Computed values

DFT (r2SCAN) predicts that Ti4MoTe4 [I4/m] has a titanium electric field gradient (Vzz) of -0.96 ×10²¹ V/m², an asymmetry parameter of the electric field gradient at Ti of 0.81, a Ti quadrupolar coupling magnitude of 5.72 MHz, a highest NQR transition frequency for Ti of 1.14 MHz, a molybdenum electric field gradient (Vzz) of -16.7 ×10²¹ V/m² and an asymmetry parameter of the electric field gradient at Mo of 0.00.
DFT (PBEsol) gives TiNb [Pmmn] an elastic-constant Debye temperature TD of 196.1 K. Experimentally, TiNb (alloy, Im-3m) has a Debye temperature of 236 K (calorimetric, low-temperature specific heat).
r2SCAN+rVV10 gives amorphous SiN0.786 (2.608 g/cc) (remark: a learned potential made the glass) a harmonic phonon specific heat at 100 K of 0.197 kJ/(kg K), a harmonic phonon specific heat at 150 K of 0.358 kJ/(kg K), a harmonic phonon specific heat at 200 K of 0.499 kJ/(kg K), a harmonic phonon specific heat at 250 K of 0.616 kJ/(kg K), a harmonic phonon specific heat at room temperature of 0.711 kJ/(kg K) and a harmonic phonon specific heat at 400 K of 0.845 kJ/(kg K).
DFT (r2SCAN) gives TiVAl2 [P4/mmm] a titanium electric field gradient (Vzz) of 3.32 ×10²¹ V/m², an asymmetry parameter of the electric field gradient at Ti of 0.00, a Ti quadrupolar coupling magnitude of 19.8 MHz, a highest NQR transition frequency for Ti of 4.24 MHz, a vanadium electric field gradient (Vzz) of 1.04 ×10²¹ V/m² and an asymmetry parameter of the electric field gradient at V of 0.00.